First-principles data

DFT-r2SCAN run on HfCuAu (No. 107) finished: formation energy = -0.37 eV/atom
TM run on ordered Si₀.₅Ge₀.₁₂₅Sn₀.₃₇₅ (No. 215) finished: formation energy = 0.13 eV/atom
PET-OMat-S (machine-learned potential) run on La₂Rh₃Al (No. 166) finished: formation energy = -0.84 eV/atom
DFT-HSE06 run on Cs2CaZn2Se3S (Cm) finished: formation energy = -1.35 eV/atom
DFT-r2SCAN run on KNa₄CuO₂S (No. 123) finished: formation energy = -1.24 eV/atom
r²SCAN+U run on Ca2BiNiO6 (P21/m) finished: formation energy = -1.93 eV/atom
DFT-r2SCAN run on Sr₂PdGe (No. 38) finished: formation energy = -0.67 eV/atom
DFT-r2SCAN run on Sc4CoPd (C2/c) finished: formation energy = -0.38 eV/atom
DFT-PBEsol run on Mn₄Pd₄BiSb₃ (No. 215) finished: formation energy = -0.15 eV/atom
DFT-r2SCAN run on Cs2SmReN4 (Pmn21) finished: formation energy = -0.81 eV/atom
DFT-r2SCAN run on Ga₂ZrO₅ (No. 13) finished: formation energy = -2.67 eV/atom
DFT-PBEsol run on K2SnBrI3 (Immm) finished: formation energy = -1.24 eV/atom
DFT-PBE run on HfRh (No. 221) finished: formation energy = -0.82 eV/atom [lab value: formation enthalpy -191.6 kJ/mol (experimental value quoted from Topor and Kleppa)]
DFT-r2SCAN run on Ni₂Th₇N₅ (No. 65) finished: formation energy = -1.31 eV/atom
DFT (LDA) run on La₂ZnNiSb₂ (No. 187) (remark: doubtful: it includes the strain energy of another functional's geometry) finished: formation energy = -0.78 eV/atom
DFT-r2SCAN run on Ca₂Ag₂F₇ (No. 12) finished: formation energy = -2.79 eV/atom
r²SCAN+rVV10 run on Ac₂SnO₂ (No. 139) finished: formation energy = -2.72 eV/atom
DFT-r2SCAN run on HfZr₂NiAg₂Al₃ (No. 38) finished: formation energy = -0.40 eV/atom
DFT-r2SCAN run on LaAg₈Al₄ (No. 139) finished: formation energy = -0.22 eV/atom
DFT-r2SCAN run on Ni₃Rh₃O₈ (No. 212) finished: formation energy = -0.99 eV/atom
DFT-r2SCAN run on Na₃V₅Se₁₀ (No. 1) finished: formation energy = -1.06 eV/atom
DFT (LDA) run on BeZn₄S₃Te₂ (No. 160) (remark: doubtful: it includes the strain energy of another functional's geometry) finished: formation energy = -0.58 eV/atom
r²SCAN+rVV10+SOC run on PtTeF₂ (No. 11) finished: formation energy = -1.22 eV/atom
DFT-HSE06 run on IrI3 (C2/m) (remark: doubtful: it includes the strain energy of another functional's geometry) finished: formation energy = -0.40 eV/atom